First-principles data

1. Ba2InSbSe5 in Cmc21: HSE06 calculated band gap E_g 1.5 eV [measured: band gap 1.92 eV (powder)]
2. calcium hafnium sulfide (CaHfS3) in Pnma: HSE06 calculated band gap E_g 2.3 eV
3. FrEuO2 in P63/mmc: r2SCAN valence band effective density of states N_v at room temperature 2.2e+20 cm⁻³, energy offset ΔE to the next same-spin valence band 0.00 eV, depth of the opposite-spin valence-band top below the VBM 1.22 eV
4. La3Ni8Ag in R3m: r2SCAN free-carrier plasma frequency 1.83 eV, r.m.s. Fermi speed 1.86 ×10⁵ m/s, ρ·λ 28.8 ×10⁻¹⁶ Ω m², lowest plasma frequency ω_p 1.68 eV, maximum plasma energy ħω_p 1.91 eV, electrical resistivity times electron mean free path (ρ·λ) for transport along the best axis 26.7 ×10⁻¹⁶ Ω m²
5. Sc4Au2ZnGa in R-3m: r2SCAN CIELAB lightness 70, a* coordinate in CIELAB color space 0.00, CIE 1976 b* coordinate -2, CIELAB chroma C* 2
6. GaP(100) contacted by TaIr3: r2SCAN energy per unit interface area 0.52 J/m2
7. Ti4MoCN2 in P-6m2: GFN1-xTB (tight binding) average volume per atom 12 Å³/atom
8. yttrium pentaphosphide (YP5) in P21/m: r2SCAN calculated band gap E_g 0.3 eV
9. Ba4CaSn3O12 in Im-3m: r2SCAN mean Ba Bader volume 23.0 Å3, mean Ca Bader volume 10.4 Å3, mean Sn Bader volume 9.6 Å3, mean O Bader volume 14.1 Å3
10. La4PdSe3 in P2/c: r2SCAN+rVV10 nearest-neighbour La–Pd distance 2.97 Å, nearest-neighbour La–Se distance 3.02 Å
11. YScRh2 in Fm-3m: r2SCAN modulus of elasticity in shear 42.1 GPa, modulus of elasticity in tension 114 GPa, Poisson's ratio ν 0.35, density ρ 7.72 g/cc, bulk modulus 131 GPa, universal anisotropy 0.00
12. Im-3m Li(111) on P63/mmc Hf(0001): r2SCAN+rVV10 interfacial work of separation 1.93 J/m2, shortest nearest-neighbour distance across the interface 3.00 Å, work function of the film minus that of the substrate -1.72 eV
13. Gd(NO3)(OH)2 in P21: r2SCAN+rVV10 and HSE06 (remark: signs depend on the cell's orientation) piezoelectric charge constant (d34) 6.1 pC/N, piezoelectric charge constant (d36) -1.4 pC/N
14. Ir5B4 in P63/mmc: r2SCAN one-dimensional rms displacement of Ir atoms at 298 K 0.058 Å, one-dimensional rms displacement of B atoms at 298 K 0.093 Å
15. GaN(0001) contacted by Nb3Pb: r2SCAN with HSE06 band edges (remark: this method failed its lab check) Φ_Bn 0.79 eV, Φ_Bp 2.36 eV
16. Ba2DyPaS6 in P21/c: r2SCAN+rVV10 (remark: 4f levels left out) E_hull 0.0 meV per atom, density ρ 5.20 g/cc